Calculated properties

Experimentally, GaAs (F-43m) has an electron mobility of 8500 cm²/(V s) (300 K, handbook's upper value for pure samples) and a hole mobility of 400 cm²/(V s) (low field). At the PBEsol on HSE06 bands + SOC level, GaAs (gallium arsenide) shows an isotropically averaged electron mobility μ$_e$ at 300 K of 9117 cm² V⁻¹ s⁻¹, a mean mobility of electrons parallel to the strained plane at T = 300 K of 9117 cm² V⁻¹ s⁻¹, a cross-plane electron mobility (normal to the strained plane, 300 K) of 9117 cm² V⁻¹ s⁻¹, an orientation-averaged mobility of holes at 300 K of 404.6 cm² V⁻¹ s⁻¹, a mean in-plane hole mobility at 300 K (plane of strain) of 404.6 cm² V⁻¹ s⁻¹ and a hole mobility μ$_h$ normal to the plane of strain at 300 K of 404.6 cm² V⁻¹ s⁻¹.
At the DFT-PBEsol level, TiNbC in R3m (remark: without LO-TO splitting) shows a highest-frequency Γ mode without LO–TO splitting of 670 1/cm.